Simulation summary

r²SCAN+rVV10 gives the (100) face of monoclinic InTeI in P21/c, monoclinic (top layer I, then Te, from the bulk band edges) a surface ionisation energy of 6.2 eV.

HISS predicts that the (010) face of orthorhombic AgGaS2 (7.9 Å film) has a surface ionisation energy of 7.0 eV.

r²SCAN+rVV10 predicts that the (10-1) face of monoclinic C3H4KN7O in P21, monoclinic (top layer a half-occupied layer of H, then CN2, from the bulk band edges) has a surface ionisation energy of 6.4 eV.

DFT (r2SCAN) gives the (100) face of monoclinic Ga2Si2O7 in C2/c, monoclinic a surface ionisation energy of 8.6 eV.

hybrid DFT (HSE06) gives the (011) face of orthorhombic Ba3AlO4F in Pnma, orthorhombic (top layer F, then Ba, from the bulk band edges) a surface ionisation energy of 4.4 eV.

DFT (LDA) predicts that the (0001) face of rhombohedral Y2Se3 in R-3c, rhombohedral (9.6 Å film) has a surface ionisation energy of 6.9 eV.

r²SCAN+rVV10 predicts that the (010) face of orthorhombic Ba2LaAlTe5 in Cmc21, orthorhombic (top layer LaTe, then Te, from the bulk band edges) has a surface ionisation energy of 5.1 eV.

optB86b-vdW gives a 2D slab of rhombohedral GeSbTe3 in R-3, rhombohedral (1 layer) a surface ionisation energy of 5.1 eV.

DFT-PBEsol predicts that the (110) face of monoclinic In2Ti2O7 in C2/m, monoclinic (15.6 Å film) has a surface ionisation energy of 7.1 eV.

hybrid DFT (HSE06) gives the (011) face of triclinic Li3Ga(BO3)2 in P-1, triclinic (top layer Li, then LiO2, from the bulk band edges) a surface ionisation energy of 7.4 eV.

DFT-PBEsol predicts that the (11-20) face of rhombohedral LuSF in R-3m, rhombohedral (5.8 Å film) has a surface ionisation energy of 5.1 eV.

r²SCAN+rVV10 gives the (010) surface of Cd3TeS2 in Fdd2 (ending in S over Cd2Te, from the bulk band edges) a surface ionisation energy of 5.9 eV.

r²SCAN+U gives the (100) face of tetragonal K2NaNiF6 in I4/mmm, tetragonal (top layer 2 F, then K2NaNiF2, from the bulk band edges) a surface ionisation energy of 7.4 eV.

DFT (r2SCAN) gives the (001) face of orthorhombic Ba2Ge in Pnma, orthorhombic a surface ionisation energy of 2.0 eV.

HSEsol predicts that a film with its surfaces parallel to the (100) planes of Tl2HSBr (about 12 Å thick (on the ordered crystal's own axes), with Cs for the outermost Tl) has an ionisation energy of 4.6 eV.

hybrid DFT (HSE06) predicts that the (101) face of tetragonal Ti2Pt2GaBi in I-42d, tetragonal (top layer Pt, then TiBi, from the bulk band edges) has a surface ionisation energy of 4.6 eV.

DFT (r2SCAN) predicts that the (101) face of tetragonal FeAl3 in P42/mnm, tetragonal (top layer a half-occupied layer of Al, then Al and Al, from the bulk band edges) has a surface ionisation energy of 4.2 eV.

DFT (r2SCAN) gives the (100) face of orthorhombic Ba2WO5 in Pnma, orthorhombic (top layer BaO2 (out of BaWO2), then O, W (out of BaWO2) and BaO, from the bulk band edges) a surface ionisation energy of 5.1 eV.

r²SCAN+rVV10 predicts that the (010) face of monoclinic CsSnCl3 (top layer SnCl, then Cl, Cl and 2 Cs, from the bulk band edges) has a surface ionisation energy of 6.2 eV. Experiment gives CsSnCl3 (Pm-3m) a surface ionisation energy of 6.44 eV (film, UPS aligned with DFT DOS).

DFT (r2SCAN) predicts that the (0001) face of rhombohedral In6WO12 in R-3, rhombohedral has a surface ionisation energy of 7.1 eV.

DFT-PBEsol gives the (010) face of monoclinic ScBi3Se6 in P21/m, monoclinic (4.0 Å film) a surface ionisation energy of 5.6 eV.

DFT (r2SCAN) gives the (11-1) face of monoclinic LiPrO2 in P21/c, monoclinic (remark: 4f levels left out) a surface ionisation energy of 4.2 eV.

hybrid DFT (HSE06) gives the (001) face of triclinic SnP2O3Cl8 in P-1, triclinic (top layer a half-occupied layer of Cl, then a half-occupied layer of Cl and P, from the bulk band edges) a surface ionisation energy of 7.9 eV.

DFT (r2SCAN) gives the (210) surface of InAl3P4 in P-43m (ending in In (out of InAl) over P, half a plane of Al and P, from the bulk band edges) a surface ionisation energy of 5.2 eV.

r²SCAN+rVV10 predicts that the (11-20) face of rhombohedral B8AsP in R3m, rhombohedral has a surface ionisation energy of 5.4 eV.

r²SCAN+D3(BJ) predicts that a 2D slab of orthorhombic HgSe in Pnma, orthorhombic (1 layer) (remark: doubtful: it relaxed to a cell whose proportions differ from the given one's by over 8%) has a surface ionisation energy of 5.4 eV. As measured, HgSe (F-43m) has a surface ionisation energy of 5.8 eV (photoelectric threshold).

DFT (r2SCAN) predicts that a neutral vacancy on the Se sublattice (site 4 of 5) in a sheet of Ga6Se5S (36-atom cell) has an ionisation energy of 5.7 eV.

DFT (r2SCAN) gives the (100) face of monoclinic SnTa2O6 in C2/c, monoclinic a surface ionisation energy of 5.4 eV.

DFT (r2SCAN) gives the (101) face of tetragonal BiAl2S4 in P4/nnc, tetragonal (top layer a half-occupied layer of S, then a half-occupied layer of Al, a half-occupied layer of S, S, Al, S and Bi, from the bulk band edges) a surface ionisation energy of 6.9 eV.

hybrid DFT (HSE06) gives the (121) face of orthorhombic Ba2ScGaO5 in Imma, orthorhombic (top layer Sc2O3, then O, from the bulk band edges) a surface ionisation energy of 5.9 eV.

DFT (r2SCAN) predicts that the (111) surface of FeAl2 in Fddd (ending in Al over Al and Fe, from the bulk band edges) has a surface ionisation energy of 4.3 eV.

hybrid DFT (HSE06) gives the (100) face of orthorhombic SrNb8O14 in Pbam, orthorhombic (top layer 3 O (out of 4 O), then O (out of 4 O), 4 Nb, SrO6, 4 Nb, 4 O and 4 O, from the bulk band edges) a surface ionisation energy of 6.2 eV.